Simulation summary

| crystal | symmetry | case | method | remark | result | lab value |
|---|---|---|---|---|---|---|
| Mn3FeCo2Ni2 | C222, orthorhombic | - | r2SCAN | doubtful: it relaxed to a cell whose proportions differ from the given one's by over 8% | density of states within about 0.4 eV of the Fermi level 0.615 states/eV per atom; spin polarisation near the Fermi level -37.50 %; highest zone-centre vibration of the computed cell 306.4 cm⁻¹; largest spin moment on one atom 3.614 μB; energy of mixing from Mn2CoNi and Fe2CoNi in the I-4m2 structure -22.50 meV/atom | - |
| SrAu2Zn | Pnma, orthorhombic | - | r2SCAN | - | states at the Fermi level per eV per atom of its element (Sr 4d) 0.55; states at the Fermi level per eV per atom of its element (Au 5d) 0.051; states at the Fermi level per eV per atom of its element (Zn 3d) 0.007 | - |
| Cd4HgZnSe6 | P3m1 | - | r2SCAN | - | lowest optical phonon at the zone centre (negative if imaginary) 15.75 cm⁻¹ | - |
| manganese orthosilicate olivine | - | - | r2SCAN+U | - | elastic constant (C44) 53.1 GPa; elastic constant (C55) 55.3 GPa; elastic constant (C66) 43.0 GPa | - |
| Cu4Cd2Si2Te3Se5 | Cm, monoclinic | - | r2SCAN+SOC | doubtful: it includes the strain energy of another functional's geometry | energy of mixing from Cu2CdSiTe4 and Cu2CdSiSe4 in the Aem2 structure 13.18 meV/atom | - |
| BaPd2Zn2 | I4/mmm, tetragonal | (110)-oriented surface | r2SCAN | - | work function 3.32 eV | - |
| β-silicon nitride | - | pair made of a carbon atom occupying a silicon lattice site and the nitrogen vacancy | r2SCAN | C_Si–v_N(-3) can rearrange into a lower defect; C_Si–v_N can rearrange into a lower defect | binding energy (positive if they attract) (C_Si(-2) + v_N(-1) → C_Si–v_N(-3)) 1.70 eV | - |
| Ni2FeS4 | Fd-3m, cubic | - | r2SCAN | - | absorption of a small sphere in water (400 to 700 nm) 18 μm²/μm³; absorption of a small sphere in water (700 to 1350 nm) 4.3 μm²/μm³ | - |
| orthorhombic indium vanadate | - | +3% biaxial strain in the (001) plane | HSE06 | - | volume 14.1 Å³ per atom | unstrained InVO4 (Cmcm): volume = 13.53 Å³/atom (diffraction) |
| Y8Al3Ge9 | C2/m | - | r2SCAN | - | states at the Fermi level per eV per atom of its element (Y 4d) 0.66; states at the Fermi level per eV per atom of its element (Al 3p) 0.17; states at the Fermi level per eV per atom of its element (Ge 4s) 0.030; states at the Fermi level per eV per atom of its element (Ge 4p) 0.21 | - |
| GaSnTe | R-3m, rhombohedral | two-dimensional structure, 1 layer | rVV10 | - | cleavage energy 0.33 J/m² | - |
| MgHBr | Pbca | - | r2SCAN+rVV10 | - | energy above hull 78 meV/atom; cohesive energy 2.79 eV/atom; density 3.14 g/cm³ | - |
| full-Heusler YPd2Sb | - | - | r2SCAN | - | wavelength (dip in reflectance) 390 nm; reflectance (dip in reflectance) 29 % | - |
| Ca3Si2O6(OH)2·2H2O | Cc, monoclinic | - | r2SCAN shifted to the HSE06 gap | - | onset of direct absorption at 1 per μm 7.29 eV; computed onset above band gap 0.73 eV; onset of direct absorption at 10 per μm 8.03 eV; direct absorption at 589 nm 0.00 per μm; efficiency of an ideal solar cell 0.5 μm thick by direct absorption 0.0 % | - |
| MgCr2O6 | C2/m, monoclinic | - | r2SCAN+U | - | energy above hull 122 meV/atom; density 3.32 g/cm³ | - |
| TaTi2O6 | P-31m | (11-20) surface, 9.9 Å film | HSE12s | - | net magnetic moment 0.11 μB per atom | - |
| Pb3BiIr4O14 | R-3m, rhombohedral | - | r2SCAN | - | bulk modulus 177 GPa | - |
| Zr3Rh2AuAl3 | P-62m | - | r2SCAN | - | colour CIELAB (L*) 80; colour CIELAB (a*) -5; colour CIELAB (b*) 5; colour CIELAB (C*) 6 | - |
| BaSrZnMoO6 | F-43m, cubic | - | HSE06 | - | computed band gap 3.72 eV | - |
| Mg2SI2 | P-3c1 | - | r2SCAN+rVV10 | - | barrier to sliding 0.28 meV/Å²; barrier to sliding, at the harder gap if there are two 0.28 meV/Å² | - |
| PtNi4Cu4 | I4/mmm | (100) surface, 15.2 Å film | LDA | - | net magnetic moment 0.11 μB per atom | - |
| Cu3Sn | Pm-3m, cubic | - | G₀W₀@r2SCAN | - | lifetime of electrons at 2 eV by G0W0 14.1 fs; inelastic mean free path of electrons at 2 eV by G0W0 17.1 nm; inelastic mean free path of electrons at 5 eV by G0W0 4.8 nm; lifetime of holes at 2 eV by G0W0 20.8 fs; inelastic mean free path of holes at 2 eV by G0W0 6.6 nm | - |
| ordered GaSb0.5P0.5 | P-4m2, tetragonal | - | r2SCAN+rVV10 shifted to the HSE06 gap | - | computed onset above band gap 0.16 eV; onset of direct absorption at 10 per μm 2.28 eV; direct absorption at 589 nm 9.6 per μm; efficiency of an ideal solar cell 0.5 μm thick by direct absorption 24.5 % | - |
| KBiGeTe3 | P3m1 | - | HSE06 | - | computed least direct gap 1.67 eV; computed band gap with spin-orbit coupling 0.54 eV | - |